Computed values

Crystal	Space group	System	Functional	Remark	Result	measured
Ba2IrPtZn6 (100)	No. 225	top layer a half-occupied layer of Ba2Zn2, then IrPtZn4	r2SCAN	-	WF 2.7 eV	-
Ta0.8Y0.2O2.3/GaN insulator-semiconductor interface	-	-	r2SCAN	a learned potential made the glass	dielectric layer mass density 7.007 g cm⁻³; ion-clamped dielectric constant of the insulator 3.989	-
BeCdSi2As4	No. 82	-	r2SCAN	signs depend on the cell's orientation	linear electrooptic coefficient r63 (ionic term) -0.41 pm/V; linear electrooptic coefficient r41 (ionic term) -0.42 pm/V; linear electrooptic coefficient r51 (ionic term) -0.04 pm/V; linear electrooptic coefficient r13 (ionic term) -0.06 pm/V	-
SrNiTeO6	No. 149	+2.4% (0001) biaxial strain	SevenNet-0+D3(BJ) (machine-learned potential)	-	strain energy 8.777 meV per atom; mean in-plane normal stress in the tension-positive convention 4.319 GPa	-
PdTi2Ge2	No. 127	Pb_Ge, 25% Pb-doped	LDA	-	density of electronic states g(E) within roughly 0.4 eV on either side of the Fermi level 0.830 states/eV per atom	-
BaMn(AsO4)2	C2/m	at 300 K	r²SCAN+U	-	frequency at which the normalised accumulated lattice thermal conductivity reaches 50% 98 cm⁻¹; frequency at which the normalised accumulated lattice thermal conductivity reaches 90% 358 cm⁻¹	-
Ti5Sb3	Pnma	-	r2SCAN	-	cell volume per atom 19 A^3/atom	volume 19.00 Å³/atom (diffraction)
Ir2InSi2	No. 139	-	r2SCAN	-	computed bandgap 0.0 eV	-